Simulation summary

Measurements on PbSe (Fm-3m) find a volume of 28.67 Å³/atom (298 K, diffraction). With r²SCAN+rVV10, we obtain for hexagonal lead selenide PbSe (P6₃/mmc) a volume of 29 Å³ per atom.

With GGA-PBEsol, we obtain for rhombohedral Sc₂GeSe (R3̄m) a resistivity from phonons at 300 K (in the basal plane) of 22.02 μΩ cm, a resistivity from phonons at 300 K (along c) of 25.82 μΩ cm, an electron-phonon coupling constant λ of 0.162 and an electrons' mean free path at 300 K of 14.78 nm.

With HSE06, we obtain for NaLi3Cl4 (Imm2) (remark: doubtful: the cell and its end members may not have kept one structure) an energy of mixing from LiCl and NaCl in the P63/mmc structure of 21.55 meV/atom.

Calculations on monoclinic strontium protactinium oxide Sr₂Pa₂O₇ (P2₁) with HSE06 yield a theoretical least direct gap of 4.38 eV.